Simulation summary

| crystal | space group | system | theory | remark | result | observed |
|---|---|---|---|---|---|---|
| tetragonal silver chromate (Ag2CrO4) | I-42m, No. 121 | - | hybrid DFT (HSE06) | - | computed direct gap Eg^dir 2.14 eV; computed band gap in the presence of spin-orbit coupling 2.11 eV | Ag2CrO4 (orthorhombic, Pnma): band gap 1.82 eV (powder, UV-vis diffuse reflectance) |
| tetragonal Ga2SiTe | I-42d, No. 122 | hole-type charge carriers | r2SCAN + SOC | The undoped crystal's own electrons and holes change the coefficient by 10 μV/K or more up to 10¹⁸ per cm³ at 900 K, and the second set's often at heavier doping and lower temperature too. Those values hang on the gap, and on giving electrons and holes the same relaxation time. r2SCAN usually makes a gap too narrow. HSE06 gives these bands a gap of 1.28 eV | max. power factor/τ (T = 300 K) 7.2 ×10¹⁰ W/(m K² s); max. power factor/τ (T = 600 K) 27 ×10¹⁰ W/(m K² s); max. power factor/τ (T = 900 K) 55 ×10¹⁰ W/(m K² s) | - |
| tetragonal Cu4Pt | I4/m, No. 87 | - | hybrid DFT (HSE06) | - | density of electronic states g(E) within roughly 0.2 eV on either side of the Fermi level 0.237 states/eV per atom | - |
| monoclinic CuTeF6 | C2/c, No. 15 | - | DFT (r2SCAN) | - | single-crystal elastic constant C44 23.1 GPa; single-crystal elastic constant C55 34.2 GPa; single-crystal elastic constant C66 13.4 GPa; single-crystal elastic constant C15 7.1 GPa; single-crystal elastic constant C25 2.6 GPa; single-crystal elastic constant C35 13.4 GPa | - |
| KNpN2 | C2/m | - | DFT (r2SCAN) | - | N 2p electron count per atom (filled states) 3.8; DOS-weighted average of E − E_VBM over occupied N 2p states -2.71 eV | - |
| orthorhombic Al4Nb3 | Immm, No. 71 | - | SCAN | doubtful: it includes the strain energy of another functional's geometry | E_f -0.28 eV per atom | - |
| tetragonal TiCu2Ag2Se4 | I-42m, No. 121 | - | PBE0 | - | lowest Γ-point phonon frequency excluding acoustic modes (imaginary reported as negative) 44.41 cm⁻¹ | - |
| (0001) rhombohedral Al2MgSe4 surface | R-3m, No. 166 | terminated by Se over Al, from the bulk band edges | r2SCAN+rVV10 | - | surface IP 5.19 eV | - |
| orthorhombic Ga5Ni3Zr2 | Cmc21, No. 36 | - | DFT (r2SCAN) | - | distance between the nearest nickel and gallium atoms 2.36 Å; distance between the nearest zirconium and nickel atoms 2.62 Å | - |
| non-crystalline Ge18As5Te40S37 | - | - | r2SCAN+rVV10 | a learned potential made the glass; the alloy has partly unmixed; its conductivities tend to be high | k_min(300 K) in the Cahill-Pohl model 0.27 W/(m K); high-temperature minimum thermal conductivity (Cahill model) 0.27 W/(m K); longitudinal sound velocity 2.32 km/s; transverse sound speed cT 1.26 km/s | - |
| orthorhombic SnAu7Cu5 | Imm2, No. 44 | - | DFT (r2SCAN) | - | mean Bader atomic volume of copper 11.2 Å3; mean Bader atomic volume of gold 19.2 Å3; mean Bader atomic volume of tin 19.4 Å3 | - |
| C12H10CuN2O8 | P-1 | - | r2SCAN+rVV10 | - | C 2p electron count per atom (filled states) 2.4; DOS-weighted average of E − E_VBM over occupied C 2p states -5.65 eV; O 2p electron count per atom (filled states) 4.8; DOS-weighted average of E − E_VBM over occupied O 2p states -4.58 eV | - |